{"formula": "tetragonal Bi1 Co1 O6 Sb1", "sg": "P4₂nm", "case": "for T = 300 K", "xc": "r²SCAN+U", "κ_lat (a axis) [W/mK]": 14, "κ_lat (b axis) [W/mK]": 14, "c-axis phonon thermal conductivity k_ph [W/mK]": 15}
{"formula": "Rb2NaInI2Cl2", "sg": "P2/m", "xc": "HSEsol", "θ_D from elastic constants [K]": 136.2}
{"formula": "monoclinic Fe1 P4 Ru1", "sg": "P2/m", "xc": "r²SCAN shifted to the HSE06 gap", "n_∞": 3.89, "ε_∞": 15.2, "589 nm refractive index": 4.33, "static electronic birefringence": 0.295, "birefringence at 589 nm": 0.602, "E_onset (direct absorption, α = 1/μm) [eV]": 1.78}
{"formula": "monoclinic I1 Li6 P1 S5", "sg": "Cc", "xc": "r2SCAN meta-GGA", "remark": "signs depend on the cell's orientation", "piezoelectric strain constant d11 [pC/N]": 8.4, "piezoelectric strain constant d12 [pC/N]": -6.7, "piezoelectric strain constant d13 [pC/N]": -2.5, "piezoelectric strain constant d15 [pC/N]": 7.9, "piezoelectric strain constant d24 [pC/N]": 10.5, "piezoelectric strain constant d26 [pC/N]": -16.0}
{"formula": "orthorhombic Cd7 Cu1", "sg": "Fmmm", "xc": "PET-OMat-S (machine-learned potential)", "remark": "without LO-TO splitting", "highest optical phonon frequency at Γ [cm-1]": 138}
{"formula": "orthorhombic Ga3 La2 Pd5", "sg": "Ibam", "xc": "r2SCAN meta-GGA", "E_f [eV atom⁻¹]": -0.85}
{"formula": "Ni2Te3O8", "sg": "C2/c", "case": "at 300 K", "xc": "r²SCAN+U", "frequency at 50% cumulative lattice thermal conductivity for 100 nm grains [cm-1]": 54, "frequency at 90% cumulative lattice thermal conductivity for 100 nm grains [cm-1]": 192}
{"formula": "orthorhombic Mg2 Sn2 Y1", "sg": "Cmcm", "xc": "r2SCAN meta-GGA", "volume per atom [Å^3/atom]": 24.5}
{"formula": "CuBe2AlTe4", "sg": "Pmn21", "xc": "HSE06 hybrid DFT", "computed energy band gap [eV]": 2.22}
{"formula": "hexagonal La3 Sb5 Ti1", "sg": "P6₃/mcm", "case": "-1% axial strain in the [11-20] direction", "xc": "PET-OMAD-S (machine-learned potential)", "volume per atom [Å^3/atom]": 26.9}
{"formula": "Sr3CaMn2O8", "sg": "P4mm", "xc": "r²SCAN+U and HSE06", "maximum thickness-shear electromechanical coupling coefficient k² [%]": 0.5, "highest e_31,f under substrate clamping [C/m²]": 0.41, "largest energy harvesting figure of merit e_31,f²/ε [GPa]": 0.82}
{"formula": "orthorhombic Hf1 N3 Sc1 Ti1", "sg": "Imm2", "xc": "r2SCAN meta-GGA", "volume per atom [Å^3/atom]": 10.8}
{"formula": "cubic LaRu₂(111) on face-centered cubic Th(111)", "xc": "r²SCAN+rVV10", "work of separation per unit area [J/m^2]": 3.15, "shortest distance across the interface [Å]": 2.41, "work function difference (film minus the substrate) [eV]": -0.77}
{"formula": "cubic Ni1 O12 Ru3 Sr4", "sg": "Im-3m", "xc": "r²SCAN+U", "E_f [eV atom⁻¹]": -2.12}
{"formula": "rutile-type ZrO2", "sg": "P42/mnm", "case": "at 2 GPa", "measured": "ZrO2 (cubic fluorite, Fm-3m) at ambient pressure: thermal conductivity 2.09 W/(m K); ZrO2 (cubic, Fm-3m) at ambient pressure: thermal conductivity 2 W/(m K) (ceramic); ZrO2 (phase not stated) at ambient pressure: thermal conductivity 2 W/(m K) (typical value)", "xc": "PET-OMat-S (machine-learned potential)", "lowest optical-branch frequency at the BZ center (negative for an imaginary mode) [cm-1]": 58.77, "Tr(κ_L)/3 at 300 K [W/mK]": 14.67, "lattice thermal conductivity perpendicular to the c axis at 300 K [W/mK]": 12.88, "κ_L,c(300 K) [W/mK]": 18.25, "isotopically pure lattice thermal conductivity κ_pure at 300 K, averaged over x, y and z [W/mK]": 14.85}
{"formula": "cubic germanium diphosphide", "sg": "Pa-3", "case": "P = 16 GPa", "xc": "LDA+SOC", "average DOS within approximately ±0.4 eV of the Fermi level [states/eV per atom]": 0.194}
{"formula": "tetragonal Au1 Rh1 Ta1 Ti1", "sg": "P4mm", "xc": "r2SCAN meta-GGA", "principal component of the electric field gradient at the titanium site [×10²¹ V/m²]": 1.31, "quadrupole asymmetry parameter for titanium": 0.00, "absolute value of the nuclear quadrupole coupling constant of titanium [MHz]": 7.80, "highest nuclear quadrupole resonance frequency of titanium [MHz]": 1.67, "principal component of the electric field gradient at the tantalum site [×10²¹ V/m²]": 9.64, "quadrupole asymmetry parameter for tantalum": 0.00}
{"formula": "chalconatronite (Na₂Cu(CO₃)₂·3H₂O)", "xc": "r²SCAN+rVV10", "E_f [eV atom⁻¹]": -1.37}
{"formula": "FeAl2Se4", "sg": "I-4", "xc": "r2SCAN meta-GGA", "in-plane (ab) hole effective mass [m0]": 5.2}
{"formula": "tetragonal Bi4 Pd3 Pt1 Sr2", "sg": "P-4m2", "xc": "HSE06 hybrid DFT", "computed energy band gap [eV]": 0.00}
{"formula": "monoclinic Al1 Ca2 O6 W1", "sg": "P2₁/c", "xc": "r²SCAN+U", "elastic constant C11 [GPa]": 308, "elastic constant C12 [GPa]": 138, "elastic constant C13 [GPa]": 130, "elastic constant C22 [GPa]": 282, "elastic constant C23 [GPa]": 126, "elastic constant C33 [GPa]": 324}
{"formula": "rhombohedral lithium orthotellurate", "sg": "R-3", "case": "holes", "xc": "r²SCAN+SOC", "remark": "The holes are so heavy that they may hop rather than move in bands, which the calculation assumes", "thermopower S with 1e+18 carriers/cm³ at 900 K [μV/K]": 876, "thermopower S with 1e+19 carriers/cm³ at 900 K [μV/K]": 678, "thermopower S with 1e+20 carriers/cm³ at 900 K [μV/K]": 479, "thermopower S with 1e+21 carriers/cm³ at 900 K [μV/K]": 279}
{"formula": "orthorhombic Ba1 Ca2 Si6", "sg": "Immm", "xc": "r2SCAN meta-GGA", "principal component of the electric field gradient at the barium site [×10²¹ V/m²]": 1.86, "quadrupole asymmetry parameter for barium": 0.50, "absolute value of the nuclear quadrupole coupling constant of barium [MHz]": 10.6, "highest nuclear quadrupole resonance frequency of barium [MHz]": 5.52, "principal component of the electric field gradient at the calcium site [×10²¹ V/m²]": 0.77, "quadrupole asymmetry parameter for calcium": 0.40}
{"formula": "cubic Eu1 Na1 Pd4", "sg": "F-43m", "xc": "r2SCAN meta-GGA", "Re ε_r at 633 nm wavelength": -4.1, "imaginary permittivity ε″ at 633 nm": 19}
{"formula": "monoclinic Cu2 S3 Se1 Sn1 Zn1", "sg": "Cm", "xc": "r2SCAN meta-GGA", "E_f [eV atom⁻¹]": -0.55}
{"formula": "KMgNiAtO6", "sg": "P312", "xc": "r²SCAN+U", "average Bader volume of K [Å3]": 21.2, "average Bader volume of Mg [Å3]": 4.6, "average Bader volume of Ni [Å3]": 9.2, "average Bader volume of At [Å3]": 11.5, "average Bader volume of O [Å3]": 16.0}
{"formula": "MgCdSn2P4", "sg": "I-4", "case": "(101) surface, ending in half a plane of P over Mg, from the bulk band edges", "xc": "r²SCAN+rVV10", "surface EA [eV]": 3.52}
{"formula": "wurtzite InSb", "sg": "P63mc", "measured": "InSb (F-43m): volume 34.12 Å³/atom (diffraction)", "xc": "DFT (PBEsol)", "volume per atom [Å^3/atom]": 34.6}
{"formula": "Cmcm ZrSi2(010) on Pnma SrGd2O4(001)", "xc": "r²SCAN+rVV10", "remark": "this method failed a lab check: work of separation", "work of separation per unit area [J/m^2]": 1.73}
{"formula": "monoclinic Hg1 Mg2 Te3", "sg": "Cc", "case": "Hg_{Mg} defect, Wyckoff 4a (0, 0.08, 0), at the chemical potential limit that most favors the defect", "xc": "r²SCAN+rVV10 with HSE06 band edges", "remark": "further charges may be stable", "defect formation energy ΔH_D,q (q = +2, E_F = E_V) [eV]": -0.08, "defect formation energy ΔH_D,q (q = 0, E_F = E_V) [eV]": -0.01}
{"formula": "orthorhombic NiGe(001) on cubic Cu₃Au(100)", "xc": "r²SCAN+rVV10", "work of separation per unit area [J/m^2]": 2.79, "shortest distance across the interface [Å]": 2.31, "work function difference (film minus the substrate) [eV]": -0.0252}
{"formula": "Chevrel-phase Mo₃Te₄", "case": "+1% axial strain in the [0001] direction", "measured": "unstrained Mo3Te4 (R-3): volume 24.94 Å³/atom (293 K, diffraction)", "xc": "HSE06 hybrid DFT", "volume per atom [Å^3/atom]": 25.8}